First-principles data

Formula & Space group & Method & Result & expt. \\
\hline
Au4Ca2MgSi3 & P-4m2, No. 115 & r²SCAN & distance to the convex hull 40 meV/atom; cohesive energy Ec 3.92 eV per atom; N(EF) 0.39 per eV per atom; γ_band 9.2 mJ/(mol K²); mass per unit volume 8.30 g/cm^3; E_form (SOC) -0.589 eV per atom & - \\
Ru3W & I4/mmm, No. 139 & r²SCAN & distance to the convex hull 59 meV/atom; cohesive energy Ec 6.71 eV per atom; N(EF) 0.77 per eV per atom; γ_band 7.28 mJ/(mol K²); mass per unit volume 14.35 g/cm^3; E_form (SOC) 0.014 eV per atom & - \\
ScZnGa & P-6m2 & r²SCAN & distance to the convex hull 44 meV/atom; cohesive energy Ec 3.35 eV per atom; N(EF) 0.56 per eV per atom; γ_band 3.93 mJ/(mol K²); mass per unit volume 5.77 g/cm^3 & - \\
HfMnRhZr & F-43m, No. 216 & r²SCAN & distance to the convex hull 113 meV/atom; cohesive energy Ec 5.61 eV per atom; N(EF) 0.30 per eV per atom; γ_band 2.84 mJ/(mol K²); mass per unit volume 10.69 g/cm^3; E_form (SOC) -0.431 eV per atom & - \\
NbSe5V & P21/m, No. 11 & r²SCAN+rVV10 & distance to the convex hull 0.0 meV/atom; cohesive energy Ec 4.43 eV per atom; N(EF) 0.32 per eV per atom; γ_band 5.32 mJ/(mol K²); mass per unit volume 5.88 g/cm^3 & - \\
CuFeRh6 & P4/mmm, No. 123 & r²SCAN & distance to the convex hull 51 meV/atom; cohesive energy Ec 5.17 eV per atom; N(EF) 1.00 per eV per atom; γ_band 18.88 mJ/(mol K²); mass per unit volume 11.41 g/cm^3 & - \\
Ir5NiS8 & F-43m, No. 216 & r²SCAN & distance to the convex hull 80 meV/atom; cohesive energy Ec 4.98 eV per atom; N(EF) 0.55 per eV per atom; γ_band 18.3 mJ/(mol K²); mass per unit volume 9.10 g/cm^3; E_form (SOC) -0.412 eV per atom & - \\
RhZn3 & I4/mmm, No. 139 & r²SCAN & distance to the convex hull 0.0 meV/atom; cohesive energy Ec 2.85 eV per atom; N(EF) 0.33 per eV per atom; γ_band 3.08 mJ/(mol K²); mass per unit volume 9.24 g/cm^3 & - \\
AlCa3Cu2Ni6 & R-3m, No. 166 & r²SCAN & distance to the convex hull 37 meV/atom; cohesive energy Ec 3.98 eV per atom; N(EF) 0.55 per eV per atom; γ_band 15.6 mJ/(mol K²); mass per unit volume 5.82 g/cm^3 & - \\
AgMg3Sn4Sr2 & P-4m2, No. 115 & r²SCAN & distance to the convex hull 57 meV/atom; cohesive energy Ec 2.89 eV per atom; N(EF) 0.28 per eV per atom; γ_band 6.6 mJ/(mol K²); mass per unit volume 5.05 g/cm^3; E_form (SOC) -0.430 eV per atom & - \\
ordered Zr3In0.75Ga0.25 & P4/mmm, No. 123 & r²SCAN & distance to the convex hull 14 meV/atom; cohesive energy Ec 5.20 eV per atom; N(EF) 0.70 per eV per atom; γ_band 6.60 mJ/(mol K²); mass per unit volume 7.18 g/cm^3 & - \\
Tl2Ni2O5 & P4/mmm & r²SCAN+U & distance to the convex hull 255 meV/atom; N(EF) 0.29 per eV per atom; γ_band 6.03 mJ/(mol K²); mass per unit volume 9.24 g/cm^3; E_form (SOC) -0.748 eV per atom & - \\
Cd3Cs4F12Na & Im-3m, No. 229 & r²SCAN & distance to the convex hull 0.0 meV/atom; cohesive energy Ec 3.53 eV per atom; N(EF) 0.33 per eV per atom; γ_band 15.4 mJ/(mol K²); mass per unit volume 5.21 g/cm^3 & - \\
AlAu3Ba2Zn4 & P-4m2, No. 115 & r²SCAN & distance to the convex hull 60 meV/atom; cohesive energy Ec 2.85 eV per atom; N(EF) 0.51 per eV per atom; γ_band 11.9 mJ/(mol K²); mass per unit volume 8.51 g/cm^3; E_form (SOC) -0.477 eV per atom & - \\
GaNi3Sn5 & C2/m, No. 12 & r²SCAN & distance to the convex hull 116 meV/atom; cohesive energy Ec 3.75 eV per atom; N(EF) 0.28 per eV per atom; γ_band 6.03 mJ/(mol K²); mass per unit volume 7.38 g/cm^3; E_form (SOC) -0.070 eV per atom & - \\
LaSSb & P4/nmm, No. 129 & r²SCAN+rVV10 & distance to the convex hull 0.0 meV/atom; cohesive energy Ec 5.21 eV per atom; N(EF) 0.09 per eV per atom; γ_band 0.63 mJ/(mol K²); mass per unit volume 6.16 g/cm^3; E_form (SOC) -1.848 eV per atom & - \\
Al4LaSr & F-43m, No. 216 & r²SCAN & distance to the convex hull 19 meV/atom; cohesive energy Ec 3.75 eV per atom; N(EF) 0.52 per eV per atom; γ_band 7.38 mJ/(mol K²); mass per unit volume 4.05 g/cm^3 & - \\
Fe4NbZr & P-3m1, No. 164 & r²SCAN & distance to the convex hull 13 meV/atom; cohesive energy Ec 5.23 eV per atom; N(EF) 0.74 per eV per atom; γ_band 10.44 mJ/(mol K²); mass per unit volume 7.86 g/cm^3 & - \\
ordered Sr0.5Ca0.5Ga2 & Immm, No. 71 & r²SCAN & distance to the convex hull 21 meV/atom; cohesive energy Ec 3.12 eV per atom; N(EF) 0.39 per eV per atom; γ_band 2.76 mJ/(mol K²); mass per unit volume 4.62 g/cm^3 & - \\
ordered VW1.5Mo0.5 & C2/m, No. 12 & r²SCAN & distance to the convex hull 26 meV/atom; cohesive energy Ec 6.56 eV per atom; N(EF) 0.48 per eV per atom; γ_band 3.42 mJ/(mol K²); mass per unit volume 13.87 g/cm^3; E_form (SOC) -0.071 eV per atom & - \\
MoSSb2 & C2/m, No. 12 & r²SCAN & distance to the convex hull 0.0 meV/atom; cohesive energy Ec 3.82 eV per atom; N(EF) 0.15 per eV per atom; γ_band 1.44 mJ/(mol K²); mass per unit volume 6.32 g/cm^3; E_form (SOC) -0.400 eV per atom & - \\
AgBiMg3 & P21/m, No. 11 & r²SCAN & distance to the convex hull 107 meV/atom; cohesive energy Ec 2.20 eV per atom; N(EF) 0.33 per eV per atom; γ_band 3.85 mJ/(mol K²); mass per unit volume 5.52 g/cm^3; E_form (SOC) -0.131 eV per atom & - \\
TaZn & P4/mmm, No. 123 & r²SCAN & distance to the convex hull 100 meV/atom; cohesive energy Ec 4.76 eV per atom; N(EF) 0.60 per eV per atom; γ_band 2.84 mJ/(mol K²); mass per unit volume 12.81 g/cm^3; E_form (SOC) -0.045 eV per atom & - \\
NbPd5Zn & P4/mmm, No. 123 & r²SCAN & distance to the convex hull 51 meV/atom; cohesive energy Ec 4.48 eV per atom; N(EF) 0.19 per eV per atom; γ_band 3.15 mJ/(mol K²); mass per unit volume 10.47 g/cm^3 & - \\
Ag7In & Fm-3m & r²SCAN & distance to the convex hull 0.0 meV/atom; cohesive energy Ec 2.84 eV per atom; N(EF) 0.21 per eV per atom; γ_band 3.92 mJ/(mol K²); mass per unit volume 10.16 g/cm^3 & - \\
Al8Y3Zr & P3m1, No. 156 & r²SCAN & distance to the convex hull 30 meV/atom; cohesive energy Ec 4.46 eV per atom; N(EF) 0.46 per eV per atom; γ_band 13.1 mJ/(mol K²); mass per unit volume 4.07 g/cm^3 & - \\
CuRbSe3Y & P21/m, No. 11 & r²SCAN+rVV10 & distance to the convex hull 53 meV/atom; cohesive energy Ec 4.27 eV per atom; N(EF) 0.60 per eV per atom; γ_band 8.40 mJ/(mol K²); mass per unit volume 4.65 g/cm^3 & - \\
Rh2CuIn & Fm-3m & r²SCAN & distance to the convex hull 54 meV/atom; cohesive energy Ec 4.51 eV per atom; N(EF) 0.75 per eV per atom; γ_band 7.08 mJ/(mol K²); mass per unit volume 10.89 g/cm^3 & - \\
NP3S3Y8 & R-3m, No. 166 & r²SCAN & distance to the convex hull 78 meV/atom; cohesive energy Ec 5.68 eV per atom; N(EF) 0.49 per eV per atom; γ_band 17.2 mJ/(mol K²); mass per unit volume 4.52 g/cm^3 & - \\
SnTe & Pm-3m & r²SCAN+rVV10 & distance to the convex hull 286 meV/atom; cohesive energy Ec 2.98 eV per atom; N(EF) 0.70 per eV per atom; γ_band 3.30 mJ/(mol K²); mass per unit volume 7.14 g/cm^3; E_form (SOC) 0.009 eV per atom & SnTe (Fm-3m): cohesive energy 568 kJ/mol (heats of formation), formation enthalpy -15.04 kcal/mol; SnTe (cubic, Fm-3m): density 6.445 g/cm³ (298 K) \\
2H-NbS2 & P63/mmc & r²SCAN+rVV10 & distance to the convex hull 72 meV/atom; cohesive energy Ec 5.46 eV per atom; N(EF) 0.63 per eV per atom; γ_band 4.47 mJ/(mol K²); mass per unit volume 4.09 g/cm^3 & Sommerfeld coefficient 18.39 mJ/(mol K²) (below 10 K, from the heat capacity, on a polycrystal), density 4.41 g/cm³ (hexagonal); NbS2 (phase not stated): cohesive energy 5.68 eV per atom \\
CMgNb2 & P63/mmc, No. 194 & r²SCAN & distance to the convex hull 98 meV/atom; cohesive energy Ec 5.89 eV per atom; N(EF) 0.33 per eV per atom; γ_band 3.16 mJ/(mol K²); mass per unit volume 5.76 g/cm^3 & - \\